Computed values

Formula, Space group, Functional, B_0 [GPa], observed
InSe, I4/mcm, r2SCAN+rVV10, 30, "InSe (3-layer polytype, R3m): bulk modulus = 35 GPa (ultrasonic measurement)"
Zr3S, P42/n, r2SCAN, 126, -
Sc2SbSe, R-3m, r2SCAN, 76, -
VTaO4, P2/c, r2SCAN+U, 220, -
Ti4GaAs, P4/mcc, r2SCAN, 134, -
AlPt6Y2, C2/m, r2SCAN, 168, -
InIr2B2, I4/mmm, r2SCAN, 198, -
IrCeGe, Pnma, r2SCAN, 125, -
δ-WN, P-6m2, PBEsol, 409, "bulk modulus = 342 GPa (powder, hydrostatic volume compression)"
PtRh2Mg6, P-3m1, r2SCAN, 86, -
TiHfS6, Pm, r2SCAN+rVV10, 44, -
Pt3LaSi2, C2/m, r2SCAN, 150, -
Cs3Bi7Se12, Cm, r2SCAN+rVV10, 32, -
Sn2N2BrI, Pmm2, rev-vdW-DF2, 37, -
ScTe2, Immm, r2SCAN+rVV10, 55, -
Mn5Si3, Cmmm, r2SCAN, 112, -
In2Ba2O5, Pbam, r2SCAN, 100, -
Ga3IrBa2, P63/mmc, r2SCAN, 48, -
Ca2SiO4, Pc, r2SCAN, 41, Ca2SiO4 (P21/c): bulk modulus = 103 GPa (powder)
YbOBr, P4/nmm, r2SCAN+rVV10, 43, -
Ta4TiGe3, I4/mcm, r2SCAN, 203, -
YS2, P21/c, r2SCAN, 85, -
V2ScK3O8, P-3m1, r2SCAN, 56, -
orthorhombic Co2Si, -, r2SCAN, 237, -
Ag2CdGeTe2S2, C2, r2SCAN+rVV10, 48, -
Al3AuSc4, P4/mmm, r2SCAN, 88, -
Be2ZnO3, Cmc21, r2SCAN+rVV10, 200, -
AlInAg6, P4/mmm, r2SCAN, 100, -
RbLi2PSe4, I-42m, PET-OMat-S (machine-learned potential), 23, -
AlB2-type CrB2, -, r2SCAN, 228, bulk modulus = 228 GPa
BaSb2O6, P-31m, r2SCAN, 96, -
NaAgS2O3·H2O, Pc, r2SCAN, 34, -